First-principles data

1. TaNbRuRh [I-4m2]: r²SCAN cell volume per atom 15.7 Å³/atom
2. Y2ScSe4 [Imma]: r2SCAN+rVV10 formation energy from the elements -2.09 eV atom⁻¹
3. Bi(0001)/MgO(001) interface: r2SCAN+rVV10 (remark: this method failed a lab check: a work of adhesion's change between two substrates) work of interfacial separation per unit area 0.330 J/m2, min(W_sep, 2γ_metal) 0.329 J/m2, wetting angle θ 86.8 degrees; vs experimental value: Bi on MgO: work of adhesion = 0.032 J/m² (single crystal, (110) face, 873 K, liquid metal, from contact angle)
4. scheelite-type CaWO4: HSE06+BSE binding energy Eb of the lowest-energy direct exciton 1.419 eV, lowest dipole-allowed exciton energy 4.481 eV, reflectivity at 589 nm 11.96 %, RI at 589 nm 2.058; vs experimental value: refractive index = 1.92 (at 430 nm)
5. BiAs3S6 [P2_1/m], hole transport: r2SCAN+SOC (remark: The undoped crystal's own electrons and holes change the coefficient by 10 μV/K or more up to 10¹⁹ per cm³ at 900 K, and the second set's often at heavier doping and lower temperature too. Those values hang on the gap, and on giving electrons and holes the same relaxation time. r2SCAN usually makes a gap too narrow. HSE06 gives these bands a gap of 1.26 eV) peak relaxation-time-normalized power factor at 300 K 9.8 ×10¹⁰ W/(m K² s), peak relaxation-time-normalized power factor at 600 K 15 ×10¹⁰ W/(m K² s), peak relaxation-time-normalized power factor at 900 K 21 ×10¹⁰ W/(m K² s)
6. Rb3Ac2PuSe6 [C2/m]: r2SCAN+rVV10 shifted to the HSE06 gap static refractive index n(0) 2.05, high-frequency dielectric constant 4.22, RI at 589 nm 2.12, static electronic birefringence 0.101, birefringence value (Δn) at λ = 589 nm 0.121, Abbe number 22
7. IrIn2BiO8 [Cmmm], +0.8% biaxial strain in the (001) plane: SevenNet-l3i5 (machine-learned potential) strain energy Es 1.269 meV atom⁻¹, average in-plane stress (tensile positive) 1.902 GPa
8. InTaO4 [I4_1md]: r²SCAN stiffness coefficient c11 427 GPa, stiffness coefficient c12 29.1 GPa, stiffness coefficient c13 155 GPa, stiffness coefficient c33 397 GPa, stiffness coefficient c44 85.3 GPa, stiffness coefficient c66 26.3 GPa
9. C16H15NO3S [P-1]: HSE06 calculated band gap 3.88 eV
10. Ag7ZnMnGa7O8S8 [P1]: r²SCAN largest site-resolved magnetic moment 4.21 μ_B, magnetisation μ0M 0.00 T, energy gain of the FM state over the most stable alternative spin configuration -2 meV per magnetic atom
11. Sc2S2Te [Immm], +3% biaxial strain in the (100) plane: r²SCAN strain energy Es 16.45 meV atom⁻¹, average in-plane stress (tensile positive) 3.296 GPa
12. WS3 [Pbcn], at a pressure of 0.5 GPa: HSE06+D3(BJ) calculated band gap 1.30 eV
13. Ni4AuZn5 [P4/mmm]: r²SCAN ⟨q_Bader⟩(Ni) -0.24 e, ⟨q_Bader⟩(Au) -0.44 e, ⟨q_Bader⟩(Zn) 0.28 e
14. Zn4InAl5S12 [P1], (0 0 1) facet: r²SCAN surface energy γ 0.52 J/m2
15. CmAtBr2 [C2/m]: r2SCAN+rVV10 formation energy from the elements -1.75 eV atom⁻¹
16. Ni4Be3Si [R-3m]: r²SCAN interband contribution to ε2 at 3 eV 7.4, interband contribution to ε2 at 5 eV 10
17. Sr2LaTa3O11 [Immm]: r²SCAN G 72.9 GPa, modulus of elasticity 185 GPa, Poisson's coefficient ν 0.27, D_calc 7.04 g/cc, bulk modulus of elasticity 124 GPa, universal elastic anisotropy index 1.1
18. C8HKN4O2 [P2_1/c]: r2SCAN+rVV10 N–H nearest-neighbor distance 1.02 angstrom, C–N nearest-neighbor distance 1.16 angstrom, C–O nearest-neighbor distance 1.22 angstrom, nearest-neighbour C–C distance 1.39 angstrom, K–O nearest-neighbor distance 2.77 angstrom
19. LaZnPO [P4/nmm], (1 0 3) facet: r2SCAN+rVV10 (remark: may be polar) surface energy γ 1.13 J/m2
20. Ti2InN [P6_3/mmc], (10-10) facet: r²SCAN electron work function 3.86 eV
21. Ir4Zn [I4/m]: r²SCAN G 155 GPa, modulus of elasticity 398 GPa
22. Co2V2O7 [C2/c]: r2SCAN+U cell volume per atom 13.4 Å³/atom; vs experimental value: Co2V2O7 (P21/c): volume = 11.71 Å³/atom (diffraction)
23. MgHf2Ni9 [P4/mmm]: r²SCAN μ_Hf -0.04 μ_B
24. SrAu6Ge [R-3m]: r²SCAN perceptual lightness L* 83, a* 1, CIE 1976 b* coordinate 2, C*ab 3